First-principles data

r2SCAN predicts that monoclinic Sc₃SiSe₂ in C2/c, no. 15 has a modulus of rigidity of 57.1 GPa, a Young's modulus (Y) of 140 GPa, a negative ratio of transverse to axial strain of 0.22, a density of 4.33 g cm⁻³, a bulk modulus B of 83.9 GPa and a universal anisotropy index (5G_V/G_R + K_V/K_R − 6) of 0.41. r2SCAN+rVV10 shifted to the HSE06 gap predicts that Bi2CuS3 in P-1 has a n_∞ of 3.59, a high-frequency relative permittivity of 12.9, an index of refraction n for 589 nm light of 4.05, a birefringence in the long-wavelength limit of 0.470, a double refraction for 589 nm light of 0.748 and a direct absorption onset at α = 1 μm⁻¹ of 1.27 eV. r2SCAN+U predicts that Sr2MnAmO6 in Fm-3m has a spacing between the uppermost valence band and the next one of like spin of 0.50 eV. r2SCAN with HSE06 band edges gives a native S interstitial in cubic ZnSc₂S₄ in Fd3̄m, no. 227 (at the allowed chemical potentials that minimize its formation energy) a defect formation energy at mid-gap of 1.87 eV. r2SCAN+rVV10 gives monoclinic CsRbGeSeS₂ in C2/m, no. 12 an average partial charge on cesium by Bader partitioning of 0.81 e, an average partial charge on rubidium by Bader partitioning of 0.83 e, an average partial charge on germanium by Bader partitioning of 1.31 e, an average partial charge on selenium by Bader partitioning of -0.96 e and an average partial charge on sulfur by Bader partitioning of -0.99 e. r2SCAN predicts that cubic LaPdCu₄ in F4̄3m, no. 216 has an absorptive part of the interband relative permittivity at 0.5 eV of 77, an absorptive part of the interband relative permittivity at 0.75 eV of 38, an absorptive part of the interband relative permittivity at 1 eV of 39, an absorptive part of the interband relative permittivity at 1.25 eV of 29, an absorptive part of the interband relative permittivity at 1.5 eV of 21 and an absorptive part of the interband relative permittivity at 2 eV of 19. r2SCAN+U predicts that monoclinic Cu₃TiO₄ in P2/m, no. 10 has a theoretical minimum direct energy gap of 0.72 eV. r2SCAN gives cubic SrPb₃ in Pm3̄m, no. 221 (remark: metallic, and in good metals electrons carry most of the heat) a B/G of 1.86, a v_l of 2.70 km/s, a v_t of 1.51 km/s, an average sound speed v_avg of 1.68 km/s, a Debye temperature θ_D of 159 K and a κ_L,min of 0.32 W/(m K). Experimentally, it has a Debye temperature of 135 K (by heat capacity, on a polycrystal). r2SCAN predicts that tetragonal PuAuAs₂ in P4/nmm, no. 129 has a Fermi-level DOS including spin-orbit effects of 0.64 per eV per atom. r2SCAN+rVV10 predicts that F-43m YPtSb(110) on F-43m InSb(110) has a W_sep of 1.57 J/m^2, a shortest interatomic distance across the interface of 2.80 Å and an interface dipole Δ of -0.211 eV. r2SCAN+rVV10 gives monoclinic BiBr₂Cl in C2/m, no. 12 a CBM effective mass of 0.83 mₑ. r2SCAN predicts that tetragonal Zr₃GeO₈ in I4̄2m, no. 121 has a unit-cell edge length a of 5.015 Å, a length of lattice vector c of 10.49 Å, a density of 5.968 g cm⁻³, a nearest-neighbor distance averaged over all atoms of 1.944 Å, a minimum first-shell coordination distance d_min of Ge of 1.776 Å and a maximum first-shell bond length around germanium of 1.776 Å. In experiments on it, a = 5.005, c = 10.55 Å (neutron diffraction).